crystal	symmetry	system	method	result	measured
CsHBrCl	Ima2	-	r2SCAN+rVV10	density 3.30 g/cm³; cohesive energy 2.84 eV/atom	-
SrMgSn2O6	R3	-	r²SCAN	mean electron mass 0.34 electron masses	-
Na2Be(CO3)2	C2	-	r²SCAN	density 2.29 g/cm³; cohesive energy 5.45 eV/atom	-
GeSiO4	P21	-	B3LYP	calculated band gap 6.08 eV	-
cristobalite-like BPO4	-	-	PET-OMAD-S (machine-learned potential)	volume 10.7 Å³ per atom	volume 10.38 Å³/atom (diffraction)
CdIn2I4	P21	-	r2SCAN+rVV10	calculated band gap 2.17 eV	-
bct Sn	I4/mmm	-	GGA-PBEsol	resistivity times mean free path, ρλ (along c) 6.448 10⁻¹⁶ Ω m²; shear modulus (Hill average) 6.94 GPa; Young's modulus (Hill average) 19.88 GPa; Poisson's ratio (Hill average) 0.432; longitudinal speed of sound in a polycrystal 2.797 km/s; transverse speed of sound in a polycrystal 0.965 km/s	Sn (I41/amd): longitudinal speed of sound 3.32 km/s (298 K), transverse speed of sound 1594 m/s (293 K); Sn (tetragonal, I41/amd): shear modulus 20.38 GPa (polycrystal), Poisson's ratio 0.33 (298 K); Sn (β (tetragonal), I41/amd): Young's modulus 44 GPa
Li9Lu	R-3m	no spin	r²SCAN	volume 21.6 Å³ per atom	-
SrTiO3	P4/mbm	H_{O} (site 2 of 2), 1-in-18 replacement	GGA-PBEsol	lattice constant a 5.511 Å; lattice constant c 3.895 Å; mean distance from the doped site to its 2 nearest neighbours 2.012 Å; change in volume per atom 0.043 %	-
Hg2TiTe4	I-4	-	r2SCAN+rVV10	density 6.83 g/cm³; energy above competing phases 143 meV/atom; cohesive energy 2.65 eV/atom	-
defect chalcopyrite HgGa2S4	-	ε_[001] = +2%, uniaxial	GW (G0W0 from PBE)	calculated band gap 2.68 eV	unstrained HgGa2S4 (I-4): band gap 2.84 eV
AlBAs2	P-4m2	-	GLLB-SC	calculated band gap 1.09 eV	-